DFT results

Q: What does BEEF-vdW give for WTe3 in Cmcm (+5.4% shear, axes [001] and [100])?
A: The density of states within about 0.2 eV of the Fermi energy is 0.409 states/eV per atom, the strain energy per atom is 12.87 meV atom⁻¹ and the shear stress is 2.801 GPa.

Q: What does r2SCAN+rVV10 give for amorphous zirconium lanthanum titanium oxide (La/(Zr+La+Ti) = 0.27, Ti/(Zr+La+Ti) = 0.19) (remark: a learned potential made the glass; this method failed its lab check; its conductivities tend to be low)?
A: The AF thermal conductivity at 300 K is 0.874 W m⁻¹ K⁻¹ and the thermal diffusivity κ/(ρc) at 300 K is 0.367 mm²/s.

Task: estimate the DFT (r2SCAN) result for Ti3Co5 in Im-3m.
Answer: shear elastic modulus 79 GPa and Young's modulus (Y) 204 GPa

Q: What does hybrid DFT (HSE06) give for RaCo2(PO4)2·H2O in C2?
A: The calculated minimum direct band gap is 4.99 eV and the bandgap calculated with spin–orbit coupling (SOC) is 4.96 eV.

Task: estimate the r2SCAN+rVV10 result for Rb4EuI6 in R-3c.
Answer: m_e* 0.37 m_e

Task: estimate the DFT (r2SCAN) result for Sc2NbC2 in C2/c.
Answer: imaginary part of the dielectric constant due to interband transitions at 0.5 eV 34, imaginary part of the dielectric constant due to interband transitions at 0.75 eV 34, imaginary part of the dielectric constant due to interband transitions at 1 eV 25, imaginary part of the dielectric constant due to interband transitions at 1.25 eV 17, imaginary part of the dielectric constant due to interband transitions at 1.5 eV 13 and imaginary part of the dielectric constant due to interband transitions at 2 eV 9.8

Q: What does hybrid DFT (HSE06) give for Cd5ZnSTe5 in Pmm2?
A: The lattice parameter a is 4.511 Å, the unit-cell edge length b is 4.511 Å, the c-axis lattice parameter is 19.12 Å, the density ρ is 5.536 g cm⁻³ and the average distance from each atom to its closest neighbor is 2.735 Å.

Q: What does DFT (r2SCAN) give for K2PtAs2 in Cmcm?
A: The frequency of the lowest Γ-point optical mode (negative values denote imaginary frequencies) is 22.69 cm^-1.

Q: What does r2SCAN+rVV10 give for K2CaCdBi2 in Ibam?
A: The m_e* is 0.14 m_e.

Task: estimate the r2SCAN+rVV10 result for FeSnSe3 in P2_1/m.
Answer: density ρ 5.49 g cm⁻³, signed distance to the hull of all other phases (positive above) 58 meV atom⁻¹, cohesive energy E_c 3.67 eV/atom and N(E_F) 0.32 per eV per atom

Q: What does DFT (r2SCAN) give for SrRuGa4 in Pmma?
A: The Fermi-level DOS projected onto Sr 4d orbitals (per eV per Sr atom) is 0.33, the Fermi-level DOS projected onto Ru 4d orbitals (per eV per Ru atom) is 0.78, the Fermi-level DOS projected onto Ga 4s orbitals (per eV per Ga atom) is 0.037 and the Fermi-level DOS projected onto Ga 4p orbitals (per eV per Ga atom) is 0.34.

Task: estimate the DFT (r2SCAN) result for andalusite (Al2SiO5).
Answer: Fröhlich α (electrons) 1.93, conduction-band polaron binding energy 189 meV, electron-polaron mass m_pol 0.68 m_e, valence-band Fröhlich constant 5.62 and average LO phonon energy 95 meV

Task: estimate the DFT (r2SCAN) result for Na3La2(BO3)3 in Amm2.
Answer: formation energy from the elements -2.87 eV/atom

Task: estimate the r2SCAN+U result for Mg30AlVO32 in P4/mmm.
Answer: ΔE_hull 54 meV atom⁻¹ and density ρ 3.66 g cm⁻³

Task: estimate the DFT (r2SCAN) result for Y2MgPt3Ga4 in P-4m2.
Answer: plasma frequency ω_p 4.87 eV, rms Fermi velocity ⟨v_F²⟩^(1/2) 5.92 ×10⁵ m/s, ρ·λ 12.9 ×10⁻¹⁶ Ω m², min. plasma freq. 2.72 eV, largest intraband plasma frequency 5.65 eV and ρλ along the most favorable axis 9.67 ×10⁻¹⁶ Ω m²

Q: What does DFT (r2SCAN) give for B6PoO12 in R-3?
A: The density ρ is 3.20 g cm⁻³, the signed distance to the hull of all other phases (positive above) is 133 meV atom⁻¹ and the cohesive energy E_c is 5.93 eV/atom.

Q: What does DFT (r2SCAN) give for a (0001)-oriented surface of scandium sesquisulfide in R-3 (terminated by half a plane of Sc over 3 S)?
A: The Sc surface-atom displacement along the outward normal, referenced to the slab center is -0.43 Å.

Task: estimate the r2SCAN+SOC result for p-type conduction in vacancy-ordered double perovskite cesium hexabromoplatinate(IV) (remark: The undoped crystal's own electrons and holes change the coefficient by 10 μV/K or more up to 10¹⁸ per cm³ at 900 K, and the second set's often at heavier doping and lower temperature too. Those values hang on the gap, and on giving electrons and holes the same relaxation time. r2SCAN usually makes a gap too narrow. HSE06 gives these bands a gap of 2.20 eV).
Answer: peak relaxation-time-normalized power factor at 300 K 22 ×10¹⁰ W/(m K² s), peak relaxation-time-normalized power factor at 600 K 33 ×10¹⁰ W/(m K² s) and peak relaxation-time-normalized power factor at 900 K 36 ×10¹⁰ W/(m K² s)

Q: What does DFT (r2SCAN) give for a (110)-oriented surface of MgNi2O4 in I4_1/amd (terminated by half a plane of Mg over 2 O)?
A: The mean surface energy γ is 1.29 J m-2 and the azimuthally averaged mean surface stress (tensile > 0) is 3.1 N/m.

Task: estimate the DFT (r2SCAN) result for TiRhPdAu in Pmmm.
Answer: zz component of the Ti electric-field-gradient tensor in its principal axis system 0.95 ×10²¹ V/m², quadrupole asymmetry parameter for titanium 0.36, Ti quadrupolar coupling constant C_Q (absolute value) 5.65 MHz, highest nuclear quadrupole resonance frequency of titanium 1.19 MHz, zz component of the Rh electric-field-gradient tensor in its principal axis system -7.71 ×10²¹ V/m² and quadrupole asymmetry parameter for rhodium 0.07

Q: What does DFT (r2SCAN) give for LaCrAl5 in P4/mmm?
A: The CIELAB lightness is 83, the a* (CIELAB colour) is -2, the b* value is 3 and the colour coordinate C* (CIELAB) is 3.

Task: estimate the r2SCAN+rVV10 result for MgGe2Se5 in I4/mmm.
Answer: formation energy from the elements -0.41 eV/atom

Q: What does PET-OMAD-S (machine-learned potential) give for calcite-type magnesium carbonate (at a pressure of 5 GPa)?
A: The Hill shear modulus is 80.05 GPa, the Young's modulus E in the Hill approximation is 200.7 GPa, the C11 is 307.2 GPa, the C12 is 88.30 GPa, the C13 is 72.80 GPa and the C33 is 181.5 GPa.
As measured, MgCO3 (R-3c) at ambient pressure has a C11 of 259 GPa (ultrasonic) and a C13 of 58.8 GPa (ultrasonic). As measured, MgCO3 (magnesite, R-3c) at ambient pressure has a shear modulus of 68 GPa, a Young's modulus of 169.7 GPa, a C12 of 75.6 GPa and a C33 of 156 GPa (298 K).

Q: What does DFT (r2SCAN) give for Y3Ga4Si2 in C2/m?
A: The shortest Ga–Si distance is 2.36 Å and the shortest Y–Ga distance is 3.11 Å.

Task: estimate the r2SCAN+rVV10 result for caesium silver bismuth chloride double perovskite in Fm-3m.
Answer: vibrational Helmholtz free energy at 50 K 16 meV atom⁻¹, vibrational Helmholtz free energy at 100 K 7 meV atom⁻¹, vibrational Helmholtz free energy at 200 K -27 meV atom⁻¹, vibrational Helmholtz free energy at 298 K -72 meV atom⁻¹, vibrational Helmholtz free energy at 600 K -256 meV atom⁻¹ and vibrational Helmholtz free energy at 1000 K -559 meV atom⁻¹

Task: estimate the evGW0@PBEsol result for LaYCN2O2 in P3m1 (at a pressure of 15 GPa).
Answer: calculated smallest direct gap 5.652 eV

Task: estimate the r2SCAN+SOC result for electrons in CsLiMoO4 in F-43m.
Answer: Seebeck coefficient at 600 K and a carrier concentration of 1e+18 cm⁻³ -795 μV K⁻¹, Seebeck coefficient at 600 K and a carrier concentration of 1e+19 cm⁻³ -597 μV K⁻¹, Seebeck coefficient at 600 K and a carrier concentration of 1e+20 cm⁻³ -399 μV K⁻¹ and Seebeck coefficient at 600 K and a carrier concentration of 1e+21 cm⁻³ -204 μV K⁻¹

Q: What does r2SCAN+rVV10 give for amorphous Si52Al48 oxide (remark: a learned potential made the glass)?
A: The harmonic specific heat at 100 K is 0.253 J/(g K), the harmonic specific heat at 150 K is 0.413 J/(g K), the harmonic specific heat at 200 K is 0.551 J/(g K), the harmonic specific heat at 250 K is 0.666 J/(g K), the harmonic specific heat at 300 K is 0.760 J/(g K) and the harmonic specific heat at 400 K is 0.899 J/(g K).

Q: What does DFT (r2SCAN) give for amorphous Zr-W (39 at.% W, balance Zr) (remark: a learned potential made the glass)?
A: The density ρ is 10.356 g cm⁻³, the average atomic coordination is 12.53, the mean bond length is 3.084 Å and the formation energy per atom (E_form) is 0.212 eV/atom.

Task: estimate the r2SCAN+SOC result for rock-salt lead(II) telluride (remark: The undoped crystal's own electrons and holes change the coefficient by 10 μV/K or more up to 10¹⁸ per cm³ at 300 K, up to 10¹⁹ at 600 K and up to 10²⁰ at 900 K, and the second set's often at heavier doping and lower temperature too. Those values hang on the gap, and on giving electrons and holes the same relaxation time. r2SCAN usually makes a gap too narrow. HSE06 gives these bands a gap of 0.19 eV).
Answer: intrinsic carrier concentration n_i at T = 300 K 2.1e+17 cm⁻³, intrinsic carrier concentration n_i at T = 600 K 3.1e+18 cm⁻³ and intrinsic carrier concentration n_i at T = 900 K 1.4e+19 cm⁻³

Q: What does DFT (r2SCAN) give for Rb2Ir3NbO12 in C2?
A: The average Bader charge of Rb is 0.92 e, the average Bader charge of Ir is 2.29 e, the average Bader charge of Nb is 2.86 e and the average Bader charge of O is -0.97 e.

Q: What does DFT (r2SCAN) give for Ir5Al6 in Immm (remark: metallic, and in good metals electrons carry most of the heat)?
A: The ratio of bulk modulus to shear modulus is 1.89, the v_l is 5.56 km/s, the shear wave velocity is 3.10 km/s, the mean acoustic wave velocity is 3.45 km/s, the Debye temperature θ_D is 424 K and the minimum lattice thermal conductivity κ_min is 1.1 W m⁻¹ K⁻¹.